Computed values

According to r2SCAN+U, the lithium manganese fluoride LiMn2F6 (P1) has a formation energy per atom of -2.9 eV/atom.

At the PBE0 level, the barium strontium zinc phosphide BaSrZn4P4 (P4/mmm) shows a net spin moment of 0.0 μ_B/atom.

According to r2SCAN+rVV10, the (0001) facet of Cs-Ba-Sr-Pt compound CsBaSrPt (P3m1) has a surface energy of 0.2 J/m2.

At the r2SCAN, for the best-conducting or the mean polarisation level, the barium bismuth antimonide Ba2BiSb2 (Immm) shows a lowest plasmon energy (best-conducting or mean polarization) of 10.52 eV.

According to r2SCAN+rVV10, the gallium aluminum fluoride GaAlF6 (Imma) has an E_compound − E_competing phases of 40 meV atom⁻¹.

According to DFT-PBEsol, the Au-Pd-In compound AuPd2In (P-3m1) has a density of 13.02 g cm⁻³, a mean nearest-neighbour (NN) spacing of 2.739 Å, an a-axis length of 3.000 Å, a lattice constant c of 8.584 Å and an average distance from the Pd site to its 12 nearest neighbors of 2.879 Å.

According to bond-order (force field), the zinc cadmium telluride ZnCdTe2 (P-4m2) (+2.4% biaxial strain in the (001) plane) has a cell volume per atom of 31 A^3/atom.

According to r2SCAN+D4, sulfur dichloride (P212121) has a computed Eg^dir of 2.35 eV.

At the SCAN level, GaAlAs2 (P3m1) shows a lowest optical phonon frequency at Γ (imaginary shown as negative) of 72.41 cm-1.

At the DFT-PBEsol level, strontium subnitride (P-3m1) shows a lowest principal resistivity ρ_min at room temperature (phonon scattering only) of 5.88 μΩ cm, a ρ_max/ρ_min over crystal directions of 10.57, a Ziman resistivity ρe-ph at T = 77 K of 1.10 μΩ cm, a temperature coefficient of resistivity (TCR) due to electron-phonon scattering at room temperature of 0.39 % per K, a Drude relaxation time at room temperature of 87.2 fs and a Drude plasma frequency ωp from PBEsol of 2.58 eV.

Experiment gives unstrained ZnO (zinc blende, F-43m) a = 4.463 Å. Experiment gives unstrained ZnO (zincite, P63mc) a density of 5.68 g/cm³ (from specific gravity). At the DFT-PBEsol level, ZnO (F-43m) (+2% biaxial strain in the (111) plane) shows an a-axis length of 4.585 Å, a density of 5.613 g cm⁻³, a mean nearest-neighbour (NN) spacing of 1.981 Å, a distance from zinc to the closest atom in its first coordination shell of 1.981 Å, a largest Zn–ligand distance in the first coordination shell of 1.988 Å and a strain component in the direction normal to (111) of -1.784 %.

At the DFT-PBEsol level, cubic perovskite cesium calcium bromide shows a Voigt–Reuss–Hill shear modulus of 11.94 GPa, a Hill-averaged Young's modulus of 30.43 GPa, an elastic modulus C11 of 50.31 GPa, an elastic modulus C12 of 8.52 GPa and an elastic modulus C44 of 8.07 GPa.

According to DFT-PBE, magnesium germanium nitride (R3m) (+2.4% biaxial strain in the (0001) plane) has a strain-induced change in total energy of 12.57 meV atom⁻¹ and a direction-averaged in-plane stress σip (positive for tension) of 6.732 GPa.

At the DFT-r2SCAN level, cubic trivanadium silicide shows a density of states within about 0.2 eV of the Fermi energy of 1.411 states/eV per atom.

At the GFN1-xTB (tight binding) level, wurtzite boron phosphide shows an energy relative to zinc blende of 18.72 meV atom⁻¹.

According to r2SCAN+U, Ca2MnFe2O8 (C2) has a cell volume per atom of 12 A^3/atom.

At the HSEsol level, the zinc cadmium telluride ZnCd5Te6 (P31m) (+2% biaxial strain in the (0001) plane, other dimensions held) shows a computed bandgap energy of 1.3 eV.

At the PET-OMat-S (machine-learned potential) level, the manganese cadmium oxide MnCd3O4 (Pm-3m) (remark: not the ground state) shows a Voigt–Reuss–Hill shear modulus of 45.88 GPa, a Hill-averaged Young's modulus of 122.9 GPa, an elastic modulus C11 of 183.9 GPa, an elastic modulus C12 of 99.84 GPa and an elastic modulus C44 of 48.65 GPa.

According to DFT-PBE, the Ru-Mo compound RuMo (R-3m) has a ρλ perpendicular to the c-axis of 4.228 10⁻¹⁶ Ω m² and a ρλ product along [001] of 6.332 10⁻¹⁶ Ω m².

At the DFT-r2SCAN level, the Ti-Co-Cu-In compound Ti2CoCu3In2 (Pn-3m) shows a highest magnetic moment on any atom of 1.59 μB, a μ_0M_s of 0.00 T, a magnitude of the spin polarisation P at the Fermi energy of 0.0 % and a min(E_non-FM) − EFM of -41 meV per magnetic atom.

According to r2SCAN, from the optical spectrum, Ni3Al2Si4 (P-3m1) has a Drude plasma frequency of 6.10 eV.

When MgS (Fm-3m) is measured, the bulk modulus is 78.9 GPa (powder, high-pressure equation of state). At the PET-OMAD-S (machine-learned potential) level, rock-salt MgS (Fm-3m) (at 10 GPa) shows a bulk modulus K of 101 GPa.

At the r2SCAN+rVV10 level, the calcium palladium arsenide CaPdAs2 (Cmcm) shows a cell volume per atom of 22 A^3/atom.

At the r2SCAN+rVV10 level, Pd2AsSe3 (P21) (element: As) shows a Vzz(As) of 14.15 10²¹ V/m², an arsenic quadrupole asymmetry parameter of 0.05, a nuclear quadrupole coupling constant (NQCC) of ⁷⁵As of 106.4 MHz and a ⁷⁵As NQR frequency of 53.2 MHz.

According to DFT-r2SCAN, Zn2SnGeN4 (Pc) has a density of 6.34 g cm⁻³, an E_compound − E_competing phases of 5 meV atom⁻¹ and a cohesive energy Ec of 3.86 eV/atom.

According to r2SCAN+rVV10, Suzuki-phase Na6FeCl8 has a net spin moment of 0.0 μ_B/atom.

At the G0W0@r2SCAN level, tavorite lithium iron fluorosulfate (start: r²SCAN) shows a r2SCAN+G0W0 band gap of 4.91 eV, a smallest same-spin direct gap from G0W0 on top of r²SCAN of 4.92 eV, a CBM spin splitting (G0W0, r²SCAN starting point) of 0.00 eV and a VBM spin splitting from G0W0 with an r2SCAN starting point of 0.00 eV.

According to DFT-r2SCAN, Zr2BBr2 (P-3m1) has a spectral bandwidth of optical hyperbolicity of 0.81 eV, a C*ab of 17, a lightness L* of 56, a red–green coordinate a* of 15, a CIELAB yellow-blue coordinate b* of 7 and a lowest principal plasma energy of 0.54 eV.

According to DFT-PBE, TiWAl2 (P4/mmm) (remark: without LO-TO splitting) has an ω_max(Γ) of 306 cm-1.

According to DFT-r2SCAN, Ba2ZnO2Te (P4/mmm) has a computed bandgap energy of 0.4 eV.

According to HSE06+D3, Rb2(NO2)Cl (Cm) has a cell volume per atom of 25 A^3/atom.

According to vdW-DF3-opt2, the Ho-Pt-Au-Tl compound HoPt4Au2Tl (I4/mmm) (remark: 4f moments left out) has a net spin moment of 0.0 μ_B/atom.